Simulation summary

Sr2GeO4 in Ama2, Ba substituting for Sr (15-fold site), 1 in 8; HSE06; cell length a: 7.873 Å; b-axis lattice constant: 9.650 Å; unit-cell parameter c: 5.855 Å; mean dopant–nearest-neighbour distance: 2.537 Å; change in cell volume per atom: 1.882 %
Cd3In2GeO8 in P1, Sb substituting for Cd (site 1 of 3), 1 in 6; PBEsol; cell length a: 3.373 Å; b-axis lattice constant: 6.418 Å; unit-cell parameter c: 9.203 Å; average distance from the dopant site to its 4 nearest neighbors: 2.155 Å; change in cell volume per atom: 1.560 %
braunite (Mn7SiO12); r²SCANh; cell length a: 9.422 Å; unit-cell parameter c: 18.643 Å [measured: a = 9.367, c = 18.583 Å (diffraction)]
Cu3AsTe4 in Fmm2; r2SCAN; cell length a: 8.449 Å; b-axis lattice constant: 8.464 Å; unit-cell parameter c: 11.85 Å; mass density: 6.081 g cm⁻³; mean NN distance: 2.560 Å; As–neighbour distance averaged over the 4 closest atoms: 2.695 Å
InAl3P2Sb2 in Cm, under biaxial strain of -2% in the (001) plane; HSE06; cell length a: 13.47 Å; b-axis lattice constant: 4.106 Å; unit-cell parameter c: 7.355 Å; mass density: 4.139 g cm⁻³; mean NN distance: 2.449 Å; shortest bond length from Al to its first coordination sphere: 2.350 Å
C10H4Br2N4S4 in P2_1/c, 2 GPa; r²SCAN+D3(BJ); cell length a: 10.89 Å; b-axis lattice constant: 6.117 Å; unit-cell parameter c: 10.29 Å; mass density: 2.417 g cm⁻³; mean NN distance: 1.346 Å; shortest bond length from S to its first coordination sphere: 1.552 Å [measured: C10H4Br2N4S4 (P21/c): a = 11.234, b = 6.05, c = 11.38 Å (single crystal, 296 K, single-crystal X-ray diffraction, on the paper's own axes)]
PtCu3Al in Imm2; r2SCAN; cell length a: 2.764 Å; b-axis lattice constant: 3.408 Å; unit-cell parameter c: 13.52 Å; mass density: 10.76 g cm⁻³; mean NN distance: 2.525 Å; shortest bond length from Al to its first coordination sphere: 2.567 Å
BaTiBi3 in P6_3/mmc; r2SCAN; cell length a: 7.620 Å; unit-cell parameter c: 6.371 Å
Sc2Ni4GaGe3 in P-4m2, Ga-site Sn (Sn_Ga), 1 out of 4; r2SCAN; cell length a: 3.876 Å; unit-cell parameter c: 9.937 Å; average distance from the dopant site to its 4 nearest neighbors: 2.464 Å; change in cell volume per atom: 1.389 %
K3B6O10Cl in R3m; optB88-vdW; cell length a: 10.105 Å; unit-cell parameter c: 8.826 Å [measured: a = 10.062, c = 8.836 Å (X-ray diffraction)]
YGaAl2 in P4/mmm, Al-site Si (Si_Al), 1 out of 16; r2SCAN; cell length a: 4.216 Å; unit-cell parameter c: 4.274 Å; average distance from the dopant site to its 12 nearest neighbors: 3.003 Å; change in cell volume per atom: -0.137 %
ZnSiN2 (zinc silicon nitride) in P3m1, uniaxial [11-20] strain of -0.75%; r2SCAN; cell length a: 3.044 Å; unit-cell parameter c: 5.226 Å; mass density: 4.833 g cm⁻³; mean NN distance: 1.773 Å; shortest bond length from Si to its first coordination sphere: 1.644 Å; maximum first-shell bond length around silicon: 1.644 Å
Hf3ZrS7Te in P3m1, S-site As (As_S) (site 4 of 7), 1 out of 28; r²SCAN+D3(BJ); cell length a: 3.670 Å; unit-cell parameter c: 24.02 Å; average distance from the dopant site to its 3 nearest neighbors: 2.666 Å; change in cell volume per atom: -0.222 %
Ga6AlAs4Sb3 in P1; r2SCAN; cell length a: 4.156 Å; b-axis lattice constant: 7.182 Å; unit-cell parameter c: 12.44 Å
NiCN2 (nickel carbodiimide) in Cmcm; PBEsol; cell length a: 3.059 Å; b-axis lattice constant: 5.258 Å; unit-cell parameter c: 9.177 Å; mass density: 4.441 g cm⁻³; mean NN distance: 1.441 Å
AlB2-type zirconium diboride, uniaxial [0001] strain of +2%; r2SCAN; cell length a: 3.155 Å; unit-cell parameter c: 3.623 Å; mass density: 5.998 g cm⁻³; mean NN distance: 2.071 Å; shortest bond length from Zr to its first coordination sphere: 2.569 Å; maximum first-shell bond length around zirconium: 2.569 Å [measured: unstrained ZrB2 (AlB2 type, P6/mmm): a = 3.17 Å; unstrained ZrB2 (hexagonal, P6/mmm): density = 6.09 g/cm³ (from X-rays)]
Ti3Pt2NiSi3 in Imm2; r2SCAN; cell length a: 4.071 Å; b-axis lattice constant: 12.21 Å; unit-cell parameter c: 5.790 Å; mass density: 7.806 g cm⁻³; mean NN distance: 2.449 Å
Ta2NbW8 in C2/m, 6 GPa; r2SCAN; cell length a: 16.23 Å; b-axis lattice constant: 3.174 Å; unit-cell parameter c: 7.126 Å; mass density: 18.07 g cm⁻³; mean NN distance: 2.738 Å
AuSnSb2 in Cmmm, 1 GPa; PBEsol; cell length a: 5.859 Å; b-axis lattice constant: 8.201 Å; unit-cell parameter c: 4.142 Å; mass density: 9.332 g cm⁻³; mean NN distance: 2.802 Å; shortest bond length from Au to its first coordination sphere: 2.759 Å
NiGe (nickel germanide) in P2_13; r2SCAN; cell length a: 4.671 Å; mass density: 8.561 g cm⁻³; mean NN distance: 2.428 Å; shortest bond length from Ni to its first coordination sphere: 2.428 Å; maximum first-shell bond length around nickel: 2.869 Å
InGaBi2 in I-42d; r2SCAN; cell length a: 6.563 Å; unit-cell parameter c: 13.06 Å; mass density: 7.116 g cm⁻³; mean NN distance: 2.798 Å
Ag2Au2SnSb in P4mm; r2SCAN; cell length a: 4.189 Å; unit-cell parameter c: 7.022 Å; mass density: 11.46 g cm⁻³; mean NN distance: 2.808 Å
Nb4GaC3 in P6_3/mmc; r2SCAN; cell length a: 3.153 Å; unit-cell parameter c: 23.93 Å; mass density: 7.696 g cm⁻³; mean NN distance: 2.278 Å; shortest bond length from Nb to its first coordination sphere: 2.165 Å; maximum first-shell bond length around niobium: 2.259 Å
Ca2TaZrO6 in R3; r2SCAN; cell length a: 5.636 Å; unit-cell parameter c: 14.00 Å; mass density: 5.801 g cm⁻³; mean NN distance: 2.091 Å
VInSbF6 in P3, under biaxial strain of +2% in the (0001) plane; r²SCAN+rVV10; cell length a: 5.959 Å; unit-cell parameter c: 4.683 Å; mass density: 4.629 g cm⁻³; mean NN distance: 2.080 Å; shortest bond length from V to its first coordination sphere: 2.034 Å; maximum first-shell bond length around vanadium: 2.175 Å
In6P2As3Sb in P-4m2, Te substituting for Sb, 1 in 4; r2SCAN; cell length a: 4.335 Å; unit-cell parameter c: 18.40 Å; average distance from the dopant site to its 4 nearest neighbors: 2.899 Å; change in cell volume per atom: 0.792 %
C18H16N4O2 in P-1, 2 GPa; r²SCAN+D3(BJ); cell length a: 5.091 Å; b-axis lattice constant: 6.772 Å; mass density: 1.667 g cm⁻³; mean NN distance: 1.153 Å; shortest bond length from H to its first coordination sphere: 1.078 Å; maximum first-shell bond length around hydrogen: 1.092 Å [measured: C18H16N4O2 (P-1): a = 5.416, b = 7.29, c = 10.426 Å (single crystal, 293 K, single-crystal X-ray diffraction, on the paper's own axes)]
Cu2InFeSe4 in I-42m; r2SCAN; cell length a: 5.710 Å; unit-cell parameter c: 11.23 Å; mass density: 5.567 g cm⁻³; mean NN distance: 2.436 Å; minimum interatomic distance: 2.411 Å
Ca3GeO in Imma, +1.5% uniaxial strain along [010]; HSE06; cell length a: 6.651 Å; b-axis lattice constant: 9.571 Å; unit-cell parameter c: 6.667 Å; mass density: 3.269 g cm⁻³; mean NN distance: 2.520 Å; shortest bond length from Ca to its first coordination sphere: 2.361 Å [measured: Ca3GeO (Imma): a = 6.676, b = 9.441, c = 6.676 Å (single crystal, 100 K, single-crystal XRD, on the paper's own axes)]
NiPtSi2 in Pmn2_1; r2SCAN; cell length a: 3.484 Å; b-axis lattice constant: 5.366 Å; unit-cell parameter c: 5.814 Å; mass density: 9.469 g cm⁻³; mean NN distance: 2.347 Å
AgInGeS4 in I-4, In-site Al (Al_In), 1 out of 5; r2SCAN; cell length a: 5.871 Å; unit-cell parameter c: 9.896 Å; average distance from the dopant site to its 4 nearest neighbors: 2.271 Å; change in cell volume per atom: -1.881 %
CrTi2ZrN4 in P4/mmm; PBEsol; cell length a: 4.292 Å; unit-cell parameter c: 4.296 Å